DFT results

When B2 YMg (space group Pm-3m, No. 221) is calculated with B3LYP, the isotropic shear modulus is 23.8 GPa, the isotropic Young's modulus is 60.3 GPa, the isotropic Poisson's ratio is 0.267, the elastic constant C11 is 57.6 GPa, the elastic constant C12 is 35.8 GPa and the elastic constant C13 is 35.8 GPa. Experimentally, it has a shear modulus of 26.8 GPa (Voigt average from measured stiffnesses), a C11 of 53.3 GPa and a C12 of 36.4 GPa.
We ran DFT (r2SCAN) on TiOCl (space group Pmmn, No. 59) and found that its isotropic shear modulus is 21.0 GPa, its isotropic Young's modulus is 51.3 GPa, its isotropic Poisson's ratio is 0.218, its elastic constant C11 is 82.1 GPa, its elastic constant C12 is 25.3 GPa and its elastic constant C13 is 10.1 GPa.
When AlB2-type CrB2 (space group P6/mmm, No. 191) is calculated with vdW-DF2, the isotropic shear modulus is 162 GPa, the isotropic Young's modulus is 391 GPa, the isotropic Poisson's ratio is 0.208, the elastic constant C11 is 552 GPa, the elastic constant C12 is 117 GPa and the elastic constant C13 is 84.4 GPa. In experiments on it, the shear modulus is 175 GPa (single crystal, 300 K, rectangular parallelepiped resonance), the Young's modulus is 540 GPa, the Poisson's ratio is 0.207 (300 K, Hill average of measured elastic constants), the C11 is 583.7 GPa (single crystal, 300 K, rectangular parallelepiped resonance), the C12 is 117.3 GPa (single crystal, 300 K, rectangular parallelepiped resonance) and the C13 is 119.7 GPa (single crystal, 300 K, rectangular parallelepiped resonance).
We ran PBE+D3 on alpha-As and found that its isotropic shear modulus is 41.6 GPa, its isotropic Young's modulus is 100 GPa, its isotropic Poisson's ratio is 0.202, its elastic constant C11 is 150 GPa, its elastic constant C12 is 42.2 GPa and its elastic constant C13 is 29.6 GPa. As measured, it has a Young's modulus of 75.8 GPa, a C11 of 130 GPa (trigonal, single crystal, 298 K), a C12 of 30.3 GPa (single crystal, ultrasonic pulse echo) and a C13 of 64.3 GPa (trigonal, single crystal, 298 K).
When antifluorite Na2S (space group Fm-3m) is calculated with optB88-vdW, the isotropic shear modulus is 18.8 GPa, the isotropic Young's modulus is 46.6 GPa, the isotropic Poisson's ratio is 0.241, the elastic constant C11 is 55.8 GPa, the elastic constant C12 is 17.1 GPa and the elastic constant C13 is 17.1 GPa. In experiments on it, the C11 is 81.4 GPa (antifluorite) and the C12 is 33.4 GPa (antifluorite).
We ran r2SCAN+D4 on α-CsCl (space group Pm-3m) and found that its isotropic shear modulus is 11.4 GPa, its isotropic Young's modulus is 28.5 GPa, its isotropic Poisson's ratio is 0.252, its elastic constant C11 is 38.1 GPa, its elastic constant C12 is 9.6 GPa and its elastic constant C13 is 9.6 GPa. Measurements on it find a shear modulus of 10.14 GPa (CsCl type, 286 K, Hill average from single-crystal constants, ultrasonic pulse), a Young's modulus of 25.17 GPa (CsCl structure, polycrystal, 298 K, Voigt-Reuss-Hill average of single-crystal constants, from single-crystal elastic constants), a Poisson's ratio of 0.265 (CsCl type, 286 K, Hill average from single-crystal constants, ultrasonic pulse), a C11 of 36.4 GPa (cubic, 298 K) and a C12 of 8.93 GPa (CsCl type, single crystal, 286 K, adiabatic).
When rock salt EuS (space group Fm-3m, No. 225) is calculated with optB86b-vdW, the isotropic shear modulus is 42.4 GPa, the isotropic Young's modulus is 102 GPa, the isotropic Poisson's ratio is 0.208, the elastic constant C11 is 158 GPa, the elastic constant C12 is 9.0 GPa and the elastic constant C13 is 9.0 GPa. Experimentally, it has a C11 of 131 GPa (cubic, 77 K) and a C12 of 11 GPa (ultrasonic velocity).
We ran optB86b-vdW on arcanite (K2SO4) and found that its isotropic shear modulus is 19.5 GPa, its isotropic Young's modulus is 49.2 GPa, its isotropic Poisson's ratio is 0.264, its elastic constant C11 is 66.0 GPa, its elastic constant C12 is 23.1 GPa and its elastic constant C13 is 21.9 GPa. In experiments on it, the shear modulus is 17.4 GPa, the Young's modulus is 44.1 GPa and the Poisson's ratio is 0.27.
When Ni (space group Fm-3m) is calculated with vdW-DF3-opt2, the isotropic shear modulus is 99.5 GPa, the isotropic Young's modulus is 258 GPa, the isotropic Poisson's ratio is 0.296, the elastic constant C11 is 294 GPa, the elastic constant C12 is 169 GPa and the elastic constant C13 is 169 GPa. In experiments on it, the shear modulus is 80 GPa, the Young's modulus is 200 GPa (fcc), the Poisson's ratio is 0.31 (polycrystal, 295 K), the C11 is 244 GPa (single crystal, 298 K) and the C12 is 153 GPa (298 K).
We ran DFT-PBE on CeCu2Si2 (space group I4/mmm, No. 139) and found that its isotropic shear modulus is 74.4 GPa, its isotropic Young's modulus is 183 GPa, its isotropic Poisson's ratio is 0.232, its elastic constant C11 is 208 GPa, its elastic constant C12 is 49.8 GPa and its elastic constant C13 is 80.7 GPa.
We ran B3LYP on chrysoberyl (BeAl2O4) and found that its isotropic shear modulus is 156 GPa, its isotropic Young's modulus is 382 GPa, its isotropic Poisson's ratio is 0.221, its elastic constant C11 is 431 GPa, its elastic constant C12 is 124 GPa and its elastic constant C13 is 102 GPa. When BeAl2O4 (Pnma) is measured, the shear modulus is 160 GPa (chrysoberyl, single crystal, 298 K, isotropic average), the Young's modulus is 451 GPa (alexandrite) and the Poisson's ratio is 0.3.
When CsCl-type TmCd is calculated with BEEF-vdW, the isotropic shear modulus is 27.2 GPa, the isotropic Young's modulus is 70.7 GPa, the isotropic Poisson's ratio is 0.300, the elastic constant C11 is 75.6 GPa, the elastic constant C12 is 50.7 GPa and the elastic constant C13 is 50.7 GPa.